According to r²SCAN+U shifted to the HSE06 gap, monoclinic VSnF<sub>4</sub> (C2/c) has a zero-frequency electronic refractive index of 1.76, an electronic part of the relative permittivity (ε<sub>el</sub>) of 3.11, a RI at 589 nm of 1.84, a Δn (long-wavelength limit) of 0.026, an optical anisotropy Δn (589 nm) of 0.036 and a photon energy hν at the 1 per micron onset of direct absorption of 2.34 eV.
According to r²SCAN+rVV10 shifted to the HSE06 gap, hexagonal ordered W<sub>0.5</sub>Mo<sub>0.5</sub>Se<sub>2</sub> (P-6m2) has a zero-frequency electronic refractive index of 3.53, an electronic part of the relative permittivity (ε<sub>el</sub>) of 12.4, a RI at 589 nm of 4.26, a Δn (long-wavelength limit) of 0.716, an optical anisotropy Δn (589 nm) of 1.337 and a photon energy hν at the 1 per micron onset of direct absorption of 1.87 eV.
At the r²SCAN+U shifted to the HSE06 gap level, Mg30ZnMnO32 (P4/mmm) shows a zero-frequency electronic refractive index of 1.71, an electronic part of the relative permittivity (ε<sub>el</sub>) of 2.92, a RI at 589 nm of 1.73, a Δn (long-wavelength limit) of 0.000, an optical anisotropy Δn (589 nm) of 0.000 and an Abbe no. of 62.
At the r²SCAN+U shifted to the HSE06 gap level, GaVO3 (P21/m) shows a zero-frequency electronic refractive index of 1.96, an electronic part of the relative permittivity (ε<sub>el</sub>) of 3.85, a RI at 589 nm of 2.00, a Δn (long-wavelength limit) of 0.068, an optical anisotropy Δn (589 nm) of 0.077 and an Abbe no. of 31.
According to r²SCAN shifted to the HSE06 gap, orthorhombic Rb<sub>6</sub>Si<sub>10</sub>O<sub>23</sub> (Amm2) has a zero-frequency electronic refractive index of 1.54, an electronic part of the relative permittivity (ε<sub>el</sub>) of 2.36, a RI at 589 nm of 1.55, a Δn (long-wavelength limit) of 0.011, an optical anisotropy Δn (589 nm) of 0.011 and an Abbe no. of 76.
At the r²SCAN shifted to the HSE06 gap level, Li2Ca3NpO6 (C2/m) shows a zero-frequency electronic refractive index of 1.85, an electronic part of the relative permittivity (ε<sub>el</sub>) of 3.42, a RI at 589 nm of 1.88, a Δn (long-wavelength limit) of 0.044, an optical anisotropy Δn (589 nm) of 0.050 and an Abbe no. of 40.
At the r²SCAN+rVV10 shifted to the HSE06 gap level, triclinic C<sub>14</sub>H<sub>24</sub>Ag<sub>2</sub>F<sub>4</sub>O<sub>4</sub>S<sub>4</sub> (P-1) shows a zero-frequency electronic refractive index of 1.70, an electronic part of the relative permittivity (ε<sub>el</sub>) of 2.91, a RI at 589 nm of 1.73, a Δn (long-wavelength limit) of 0.055, an optical anisotropy Δn (589 nm) of 0.057 and an Abbe no. of 41.
At the r²SCAN+rVV10 shifted to the HSE06 gap level, triclinic C<sub>12</sub>H<sub>24</sub>N<sub>10</sub>O<sub>8</sub>Zn (P-1) shows a zero-frequency electronic refractive index of 1.71, an electronic part of the relative permittivity (ε<sub>el</sub>) of 2.92, a RI at 589 nm of 1.75, a Δn (long-wavelength limit) of 0.380, an optical anisotropy Δn (589 nm) of 0.437 and an Abbe no. of 22.
According to r²SCAN shifted to the HSE06 gap, ramsdellite TiO<sub>2</sub> (Pnma) has a zero-frequency electronic refractive index of 2.28, an electronic part of the relative permittivity (ε<sub>el</sub>) of 5.18, a RI at 589 nm of 2.36, a Δn (long-wavelength limit) of 0.257, an optical anisotropy Δn (589 nm) of 0.281 and an Abbe no. of 20. In the lab, TiO2 (P42/mnm) shows an electronic permittivity of 6.34 (average over crystal directions). In the lab, TiO2 (phase not stated) shows a refractive index of 2.7 (at 632 nm, 298 K). In the lab, TiO2 (rutile, P42/mnm) shows a size of the birefringence of 0.29 (at 589 nm).
According to r²SCAN+rVV10 shifted to the HSE06 gap, FeAlH3 (Cmcm) has a zero-frequency electronic refractive index of 3.03, an electronic part of the relative permittivity (ε<sub>el</sub>) of 9.16, a RI at 589 nm of 3.10, a Δn (long-wavelength limit) of 0.702, an optical anisotropy Δn (589 nm) of 0.356 and a photon energy hν at the 1 per micron onset of direct absorption of 1.20 eV.
At the r²SCAN+rVV10 shifted to the HSE06 gap level, Ba4As2O (P21/m) shows a zero-frequency electronic refractive index of 2.79, an electronic part of the relative permittivity (ε<sub>el</sub>) of 7.77, a RI at 589 nm of 3.56, a Δn (long-wavelength limit) of 0.146, an optical anisotropy Δn (589 nm) of 0.719 and a photon energy hν at the 1 per micron onset of direct absorption of 1.42 eV.
According to r²SCAN+rVV10 shifted to the HSE06 gap, triclinic C<sub>34</sub>H<sub>20</sub>CaO<sub>8</sub> (P-1) has a zero-frequency electronic refractive index of 1.71, an electronic part of the relative permittivity (ε<sub>el</sub>) of 2.93, a RI at 589 nm of 1.79, a Δn (long-wavelength limit) of 0.345, an optical anisotropy Δn (589 nm) of 0.432 and an Abbe no. of 11.
At the r²SCAN+rVV10 shifted to the HSE06 gap level, rhombohedral UHBr<sub>2</sub> (R3m) shows a zero-frequency electronic refractive index of 2.17, an electronic part of the relative permittivity (ε<sub>el</sub>) of 4.72, a RI at 589 nm of 2.39, a Δn (long-wavelength limit) of 0.174, an optical anisotropy Δn (589 nm) of 0.357 and a photon energy hν at the 1 per micron onset of direct absorption of 2.26 eV.
At the r²SCAN shifted to the HSE06 gap level, rhombohedral ordered PbZr<sub>0.5</sub>Ti<sub>0.5</sub>O<sub>3</sub> (R3m) shows a zero-frequency electronic refractive index of 2.39, an electronic part of the relative permittivity (ε<sub>el</sub>) of 5.72, a RI at 589 nm of 2.48, a Δn (long-wavelength limit) of 0.060, an optical anisotropy Δn (589 nm) of 0.073 and an Abbe no. of 21. Experiment gives PbZr0.5Ti0.5O3 (alloy, P4mm) a refractive index of 2.54 (film, ellipsometry at 633 nm). Experiment gives PbZr0.5Ti0.5O3 (perovskite, P4mm) an electronic permittivity of 5.64 (film, spectroscopic ellipsometry).
According to r²SCAN shifted to the HSE06 gap, SrCrAtO6 (P312) has a zero-frequency electronic refractive index of 2.77, an electronic part of the relative permittivity (ε<sub>el</sub>) of 7.65, a Δn (long-wavelength limit) of 1.144, an optical anisotropy Δn (589 nm) of 1.623, a photon energy hν at the 1 per micron onset of direct absorption of 1.36 eV and a calculated absorption threshold measured from the band-gap energy of 0.07 eV.
According to r²SCAN+rVV10 shifted to the HSE06 gap, triclinic C<sub>15</sub>H<sub>18</sub>N<sub>2</sub>O<sub>2</sub> (P1) has a zero-frequency electronic refractive index of 1.77, an electronic part of the relative permittivity (ε<sub>el</sub>) of 3.14, a RI at 589 nm of 1.84, a Δn (long-wavelength limit) of 0.396, an optical anisotropy Δn (589 nm) of 0.505 and an Abbe no. of 13.
According to r²SCAN+U shifted to the HSE06 gap, monoclinic OsNi<sub>2</sub>Na<sub>3</sub>O<sub>6</sub> (C2/m) has a zero-frequency electronic refractive index of 2.08, an electronic part of the relative permittivity (ε<sub>el</sub>) of 4.32, a RI at 589 nm of 2.18, a Δn (long-wavelength limit) of 0.201, an optical anisotropy Δn (589 nm) of 0.254 and a photon energy hν at the 1 per micron onset of direct absorption of 3.08 eV.
According to r²SCAN+rVV10 shifted to the HSE06 gap, C12H10Cu2N4O8 (P21/c) has a zero-frequency electronic refractive index of 1.80, an electronic part of the relative permittivity (ε<sub>el</sub>) of 3.23, a RI at 589 nm of 1.85, a Δn (long-wavelength limit) of 0.172, an optical anisotropy Δn (589 nm) of 0.195 and an Abbe no. of 18.
According to r²SCAN shifted to the HSE06 gap, PbPaF6 (Fm-3m) has a zero-frequency electronic refractive index of 1.44, an electronic part of the relative permittivity (ε<sub>el</sub>) of 2.07, a RI at 589 nm of 1.45, an Abbe no. of 55, a photon energy hν at the 1 per micron onset of direct absorption of 5.86 eV and a calculated absorption threshold measured from the band-gap energy of 2.33 eV.
At the r²SCAN shifted to the HSE06 gap level, monoclinic AlGa<sub>2</sub>BiO<sub>6</sub> (C2/c) shows a zero-frequency electronic refractive index of 1.93, an electronic part of the relative permittivity (ε<sub>el</sub>) of 3.71, a RI at 589 nm of 1.97, a Δn (long-wavelength limit) of 0.079, an optical anisotropy Δn (589 nm) of 0.084 and an Abbe no. of 28.
At the r²SCAN+rVV10 shifted to the HSE06 gap level, tetragonal C<sub>24</sub>H<sub>24</sub>BN (I-42m) shows a zero-frequency electronic refractive index of 1.75, an electronic part of the relative permittivity (ε<sub>el</sub>) of 3.06, a RI at 589 nm of 1.80, a Δn (long-wavelength limit) of 0.079, an optical anisotropy Δn (589 nm) of 0.090 and an Abbe no. of 23.
At the r²SCAN shifted to the HSE06 gap level, trigonal ordered Ba<sub>1.5</sub>Sr<sub>0.5</sub>ReN<sub>3</sub> (P-3m1) shows a zero-frequency electronic refractive index of 2.25, an electronic part of the relative permittivity (ε<sub>el</sub>) of 5.08, a RI at 589 nm of 2.36, a Δn (long-wavelength limit) of 0.093, an optical anisotropy Δn (589 nm) of 0.071 and an Abbe no. of 15.
At the r²SCAN shifted to the HSE06 gap level, orthorhombic HfLiSbS<sub>4</sub> (Imma) shows a zero-frequency electronic refractive index of 2.93, an electronic part of the relative permittivity (ε<sub>el</sub>) of 8.60, a RI at 589 nm of 3.80, a Δn (long-wavelength limit) of 0.122, an optical anisotropy Δn (589 nm) of 0.392 and a photon energy hν at the 1 per micron onset of direct absorption of 2.07 eV.
According to r²SCAN shifted to the HSE06 gap, monoclinic HgCsF<sub>4</sub> (C2/c) has a zero-frequency electronic refractive index of 1.70, an electronic part of the relative permittivity (ε<sub>el</sub>) of 2.89, a RI at 589 nm of 1.89, a Δn (long-wavelength limit) of 0.313, an optical anisotropy Δn (589 nm) of 0.598 and a photon energy hν at the 1 per micron onset of direct absorption of 2.36 eV.